DFT results

* LiCrBO3 [P-1]: HSE06 largest unsigned sphere-projected magnetic moment among chromium sites 3.12 μB
* triclinic C6H7CdI2NO [P-1]: HSE06 calculated smallest valence-to-conduction band separation at the same k-point 3.65 eV, calculated band gap with SOC 3.48 eV, calculated SOC-corrected minimum direct gap 3.48 eV
* SrRh2Ga2 [I4/mmm]: PET-OMat-S (machine-learned potential) shear modulus (VRH average) 39.41 GPa, Hill-averaged Young's modulus 99.02 GPa, C11 132.7 GPa, C12 47.41 GPa, C13 41.71 GPa, C33 92.74 GPa
* Sr2NdBiO6 [P21/c]: r2SCAN bulk-to-shear modulus ratio 2.03, longitudinal acoustic velocity 5.52 km/s, transverse sound velocity 3.01 km/s, mean sound velocity v_m 3.36 km/s, Debye temperature 400 K, amorphous limit of the lattice thermal conductivity 1.0 W/(m·K)
* cubic Li3InN2 [Ia-3]: r2SCAN E_form -0.45 eV/atom
* cubic NiPt2Se4 [Fd-3m]: r2SCAN g(E_F) 0.25 per eV per atom
* hexagonal Y2MgAl3 [P6_3/mmc]: r2SCAN EFG tensor eigenvalue V_zz for Y 3.75 ×10²¹ V/m², asymmetry parameter η of the Y EFG tensor 0.00, EFG tensor eigenvalue V_zz for Mg 0.51 ×10²¹ V/m², asymmetry parameter η of the Mg EFG tensor 0.00, abs(C_Q) for Mg 2.44 MHz, highest-frequency Mg NQR line 0.732 MHz
* monoclinic NiTi6N3 [P2_1/m]: r2SCAN unscreened free-electron (Drude) plasma energy 2.28 eV, minimum unscreened ħω_p over polarizations 1.56 eV, lowest-energy plasmon 14.74 eV, opaque-surface solar absorptance α_sol 44 %, visible light transmittance of a 10 nm film 25 %, spectral width of the indefinite-permittivity range 0.00 eV
* rhombohedral Bi2TeS2 [R-3m]: HSE06 calculated VBM–CBM gap 1.73 eV
* orthorhombic NaLuPt6Ag2B2 [Amm2]: r2SCAN magnetization M 0.00 μB/atom
* NiO2F2 [P-1], -2.4% uniaxial strain along [010]: r²SCAN+rVV10 frequency of the lowest Γ-point optical mode (negative values denote imaginary frequencies) 164.9 1/cm
* K2Mg(SO4)2·2H2O [P-1]: r2SCAN EFG tensor eigenvalue V_zz for K -1.60 ×10²¹ V/m², asymmetry parameter η of the K EFG tensor 0.11, abs(C_Q) for K 2.34 MHz, highest-frequency K NQR line 1.17 MHz, EFG tensor eigenvalue V_zz for Mg -1.31 ×10²¹ V/m², asymmetry parameter η of the Mg EFG tensor 0.74
* triclinic Li2MgGeSeS3 [P1]: r2SCAN ρ 2.730 g/cc, mean nearest-neighbour (NN) spacing 2.324 angstrom, lattice parameter a 5.686 angstrom, b 5.729 angstrom, unit-cell parameter c 6.663 angstrom, mean S–neighbor distance (4 nearest neighbors) 2.398 angstrom
* tetragonal CaNiZnAl2 [I4mm]: r2SCAN bulk modulus B 77 GPa
* rhombohedral NiAu2O2(001) [R-3m], slab: large: r2SCAN adsorption energy E_ads of H at the r2SCAN level -1.96 eV
* orthorhombic NiTeO4 [Imma], T/K = 300: r²SCAN+U median phonon group velocity (heat-carrying modes, κ_max direction) 3.7 km/s, median lifetime of heat-carrying phonons along the direction of highest thermal conductivity 17 ps
* tetragonal MoWIr4In2 [P4/mmm]: HSE06 density of states within about 0.2 eV of the Fermi energy 0.337 states/eV per atom
* RuGa3 [P42/mnm], holes: r²SCAN with spin–orbit coupling (remark: The undoped crystal's own electrons and holes change the coefficient by 10 μV/K or more up to 10¹⁸ per cm³ at 600 K and up to 10¹⁹ at 900 K, and the second set's often at heavier doping and lower temperature too. Those values hang on the gap, and on giving electrons and holes the same relaxation time. HSE06 gives these bands a gap of 0.80 eV) Seebeck coefficient at 900 K and a carrier concentration of 1e+18 cm⁻³ 255 uV/K, Seebeck coefficient at 900 K and a carrier concentration of 1e+19 cm⁻³ 350 uV/K, Seebeck coefficient at 900 K and a carrier concentration of 1e+20 cm⁻³ 272 uV/K, Seebeck coefficient at 900 K and a carrier concentration of 1e+21 cm⁻³ 130 uV/K
* Hf4Ru5Al [P4/mmm]: r2SCAN DOS(E_F) (with SOC) 0.19 per eV per atom, cohesion energy calculated with SO coupling 6.67 eV/atom
* tetragonal MgTaCo2 [P4/mmm]: r2SCAN g(E_F) 0.42 per eV per atom
* δ3-molybdenum mononitride: r2SCAN first-stage gravimetric Mg uptake capacity 11.1 %
* Be3N2 [Ia-3]: HSE06 calculated VBM–CBM gap 4.58 eV [measured: Be3N2 (Ia-3): band gap = 3.8 eV (film, ellipsometry)]
* Na2MgSi5O12 pyroxene, Al_Mg center, growth conditions giving the lowest defect formation energy: r²SCAN with HSE06 band edges (remark: further charges may be stable) energy of defect formation with the Fermi level at the gap centre 0.35 eV
* cubic HfFePdAl [F-43m]: r2SCAN E_form -0.52 eV/atom